First-principles data

| Crystal | Space group | Case | Theory | Remark | Result | experiment |
|---|---|---|---|---|---|---|
| InNbS2 | P-6m2 | - | HSE06 | - | calculated bandgap energy 0.00 eV | - |
| T2-MgAl2C2 | - | at p = 2 GPa | PW91 | - | electron effective mass 0.36 mₑ | - |
| V4SiB4 | Immm, #71 | - | r2SCAN | - | ρ_calc 5.45 g/cm^3; decomposition energy (negative if stable) 93 meV atom⁻¹; energy of cohesion 6.08 eV per atom; density of states at the Fermi energy 0.43 per eV per atom | - |
| ZrGa2 | Cmmm, #65 | (100) facet | r2SCAN | - | work function Φ 3.91 eV | - |
| CaSn3I8 | R-3m, #166 | - | r2SCAN+rVV10 | - | ρ_calc 4.81 g/cm^3; decomposition energy (negative if stable) 1 meV atom⁻¹; energy of cohesion 2.87 eV per atom | - |
| tin(IV) oxide | P6_3mc, #186 | 2D form, 2L | r2SCAN+D3(BJ) | - | energy of cleavage 0.41 J m-2 | - |
| imiterite (Ag2HgS2) | P2_1/c, #14 | - | HSE06 | - | calculated bandgap energy 1.46 eV | - |
| CaF2 | Fm-3m | - | HSE06, of the electrons alone, at long wavelengths | - | optical birefringence 0.000; optical index n 1.451 | refractive index 1.4338 (cubic, single crystal, at 589 nm, 298 K); CaF2 (Fm-3m): size of the birefringence 0.0025 (evaporated film, from columnar microstructure, optic axis normal to film) |
| CuBS2 | I-42d, #122 | compare: elements | LDA | - | DFT-LDA atomic volume 13.41 A^3/atom; formation energy in the local density approximation -0.455 eV per atom | - |
| LaAu3Al2 | P6/mmm, #191 | - | PBE | - | E_form -0.61 eV per atom | - |
| FeCrO3 | R-3 | - | r2SCAN+U | - | largest atom-resolved magnetic moment 3.90 Bohr magnetons; net magnetization 0.47 T; energy advantage of parallel spin alignment over the best alternative arrangement -143 meV per magnetic atom | - |
| Ti3Mo | Fm-3m, #225 | - | r2SCAN | - | ρ_calc 6.01 g/cm^3; decomposition energy (negative if stable) 57 meV atom⁻¹; energy of cohesion 4.93 eV per atom; density of states at the Fermi energy 1.28 per eV per atom | - |
| HfAuAl | P-6m2, #187 | - | r2SCAN | - | compression modulus 141 GPa | - |
| In2AlN3 | P-3m1 | - | r2SCAN | doubtful: it includes the strain energy of another functional's geometry | E_form -0.28 eV per atom | - |
| Cd2SSe | P-4m2, #115 | -2.4% equibiaxial strain in (001) | HSE06@PBE | - | calculated lowest direct bandgap 1.586 eV | - |
| PbSnO2 | P4mm | sheet, 5 layers | rev-vdW-DF2 | - | energy of cleavage 0.78 J m-2 | - |
| CuBe4As3 | Ibca, #73 | - | r2SCAN | - | E_form -0.11 eV per atom | - |
| Sr3Sc2O5I2 | I213 | - | r2SCAN+rVV10, averaged at 300 K | - | average hole effective mass 2.15 mₑ | - |
| K3InF6 | R-3, #148 | - | r2SCAN | - | ρ_calc 3.19 g/cm^3; decomposition energy (negative if stable) 9 meV atom⁻¹; energy of cohesion 4.01 eV per atom | - |
| KNa2PO4 | P21/m | - | r2SCAN+rVV10 | - | ρ_calc 2.75 g/cm^3; decomposition energy (negative if stable) 8 meV atom⁻¹; energy of cohesion 4.67 eV per atom | - |
| antiperovskite Co3PdN | - | transition: Curie | PBE linear response, Monte Carlo | - | Curie temperature from linear response 835 K | - |
| antiperovskite Mg3AsN | Pm-3m, #221 | - | the study of doping limits (r2SCAN, against HSE06's band edges) | - | p-type Fermi-level pinning energy above the valence-band maximum -0.18 eV; n-type Fermi-level pinning position below the conduction band edge 0.26 eV | - |
| CsPbBO3 | P2_13, #198 | - | HSE06 | - | calculated bandgap energy 4.59 eV | - |
| InAl2AsSb2 | Cm, #8 | (010) facet, film thickness 6.6 Å | PBE | - | CBM depth below vacuum 4.66 eV | - |
| SbCO2I3 | P4/mmm | - | r2SCAN with spin-orbit coupling | - | r²SCAN bandgap Eg with SOC 0.04 eV | - |
| Mg2ScNbO6 | R3, #146 | - | PBE | - | magnetic moment per atom 0.00 μB/atom | - |
| Li5CuN2 | Pmmm, #47 | - | DD-r2SCANH with spin-orbit coupling | - | DD-r²SCANH direct–fundamental gap difference Eg,dir − Eg 0.23 eV | - |
| Rh2HfAl | Fm-3m | - | r2SCAN, from the optical spectrum | - | plasma frequency of the conduction electrons 4.67 eV | - |
| Nb2Ni2In | P4/mbm, #127 | - | r2SCAN | - | E_form -0.18 eV per atom | - |
| Y2AlN3 | P-3m1, #164 | - | PBEsol | - | compression modulus 187 GPa | - |
| rock-salt CaTe | Fm-3m | at 6 GPa | GW (G0W0 from PBE) | - | calculated bandgap energy 2.23 eV | CaTe (Fm-3m) at ambient pressure: optical gap 4.1 eV |
| LiMnSb | P4/nmm, #129 | - | r2SCAN+rVV10 | - | largest atom-resolved magnetic moment 4.24 Bohr magnetons; net magnetization 0.00 T; unsigned degree of spin polarisation at EF 0.0 %; energy advantage of parallel spin alignment over the best alternative arrangement -183 meV per magnetic atom | - |